DFT results

[HSE06] O2RbSc (space group P-6m2): calculated bandgap = 4.07 eV
[GGA-PBEsol] GeIn (space group Pm-3m), constrained to the PdIn lattice: mean density of states in a window of roughly ±0.2 eV centred on E_F = 0.447 states/eV per atom, ⟨v_F⟩ = 13.87 10⁵ m/s, unscreened plasma energy averaged over polarisation directions = 12.85 eV, directionally averaged resistivity–mean free path product = 4.794 10⁻¹⁶ Ω m²
[GGA-PBEsol] LaLiO6Tc2 (space group Pmc21): crystallographic density D_x = 6.33 g/cc
[GGA-PBEsol] antifluorite Mg2Sn (space group Fm-3m): lattice parameter a = 6.741 angstrom, crystallographic density D_x = 3.627 g/cc, average nearest-neighbor distance = 2.919 angstrom, mean separation ⟨d⟩ between tin and its 8 closest neighbors = 2.919 angstrom; vs expt.: a = 6.763 Å (fluorite type), density = 3.57 g/cm³ (antifluorite)
[GGA-PBE] Li2O (space group Fm-3m): VRH Poisson's ratio = 0.175, longitudinal wave velocity of the polycrystalline aggregate = 9.197 km/s, v_t (polycrystal) = 5.772 km/s, Debye characteristic temperature from elastic data = 934.6 K
[HSE06] GaGe2IrRu (space group P-4c2): calculated bandgap = 0.31 eV
[r²SCAN] AuKO2 (space group Pmmm): E_form = -0.87 eV/atom
[r²SCAN+rVV10] CdSe (space group P63/mmc): crystallographic density D_x = 6.93 g/cc, energy relative to competing phases = 94 meV per atom, cohesive energy = 2.65 eV/atom; vs expt.: CdSe (P63mc): cohesive energy = 484 kJ/mol (heats of formation); CdSe (hexagonal, class 6mm, P63mc): density = 5.68 g/cm³
[r²SCAN] Heusler AlHfPd2: V/N = 16.3 Å3/atom
[VASP (PBEsol with hybrid band edges)] beryllium-doped GaP with a dopant concentration of 10^17.9 cm⁻³, annealed at 375 °C after growth at 850 °C, an anion share of 0.5 and a hydrogen partial pressure of 10^−1.5 bar: log10 p (cm^-3) = 17.82, log10 of the compensating charge concentration in cm⁻³ = 14.84, dopant supersaturation = -0.578 eV
[G0W0@r²SCAN] FeSi2 (space group Cmce), start: r²SCAN: smallest direct energy gap from single-shot GW with r²SCAN orbitals and eigenvalues = 1.07 eV, G₀W₀/r²SCAN gap difference E_g(direct) − E_g(fundamental) = 0.05 eV; vs expt.: smallest direct gap = 0.87 eV (β, 298 K, optical measurements)
[HSE06] Br2SSi2 (space group C2/m): calculated bandgap = 1.68 eV
[r²SCAN+rVV10] Li2O2V (space group P-3m1): crystallographic density D_x = 3.76 g/cc, cohesive energy = 4.87 eV/atom
[r²SCAN+U+rVV10] Mn2O3 (space group C2/c): crystallographic density D_x = 5.10 g/cc; vs expt.: Mn2O3 (bixbyite, Ia-3): density = 5.1 g/cm³
[r²SCAN+U] BiLaNiO6 (space group P312): total magnetic moment per atom = 0.00 μ_B/atom
[PET-MAD-S 1.6 (machine-learned potential)] B2GaP3 (space group P3m1): V/N = 14.3 Å3/atom
[r²SCAN] Rh9Ti (space group P4/m): total magnetic moment per atom = 0.00 μ_B/atom
[GGA-PBEsol] Ba (space group Im-3m) (remark: doubtful): ⟨v_F⟩ = 3.622 10⁵ m/s
[GGA-PBE] B4Re2V (space group Immm): smallest unscreened plasma frequency for any polarisation direction = 3.99 eV, largest principal plasma frequency = 6.79 eV, root-mean-square band velocity at E_F = 5.46 10⁵ m/s, ρλ figure of merit = 8.4 10⁻¹⁶ Ω m², ρ_0λ along the optimal transport axis = 6.3 10⁻¹⁶ Ω m², highest ρλ among the transport axes = 15.2 10⁻¹⁶ Ω m²
[WC] CaMg2Sb2 (space group P-3m1): V/N = 28.0 Å3/atom; vs expt.: volume = 28.51 Å³/atom (diffraction)
[r²SCAN] CsCd5Tl4 (space group P-3m1): V/N = 31.6 Å3/atom
[PET-OMAD-S (machine-learned potential)] C3HfTaW (space group I4mm): K_0 = 295 GPa
[GGA-PBEsol] AsFeNb (space group F-43m): VRH Poisson's ratio = 0.287, longitudinal wave velocity of the polycrystalline aggregate = 6.461 km/s, v_t (polycrystal) = 3.528 km/s, Debye characteristic temperature from elastic data = 476.1 K
[r²SCAN] B2Li7 (space group P-6m2): ρ(300 K) = 12.9 μΩ cm
[r²SCAN] CsFeNiSb2 (space group Pmma): crystallographic density D_x = 5.74 g/cc, energy relative to competing phases = 132 meV per atom, cohesive energy = 3.24 eV/atom, total density of states (TDOS) at E_F = 0.32 per eV per atom
[r²SCAN] GaNbZn2 (space group P42/mmc): energy relative to competing phases = -25 meV per atom, total density of states (TDOS) at E_F = 0.21 per eV per atom
[r²SCAN] C4F12Na13 (space group P4/mmm): total magnetic moment per atom = 0.00 μ_B/atom
[GW (G0W0@r²SCAN)] AlO4Ta (space group I41md): calculated bandgap = 4.94 eV
[WC] rock-salt SnS (space group Fm-3m): calculated bandgap = 0.00 eV; vs expt.: SnS (orthorhombic distorted rocksalt): band gap = 1.1 eV
[HSE06] HLuO2 (space group Pmn21): total magnetic moment per atom = 0.00 μ_B/atom
[MEAM (force field)] rock-salt TiN (space group Fm-3m), at 4.5 GPa: V/N = 9.4 Å3/atom; vs expt.: TiN (Fm-3m) at ambient pressure: volume = 9.51 Å³/atom (diffraction)
[r²SCAN+U] 4H hexagonal perovskite BaCrO3: crystallographic density D_x = 6.14 g/cc, energy relative to competing phases = 64 meV per atom, total density of states (TDOS) at E_F = 0.60 per eV per atom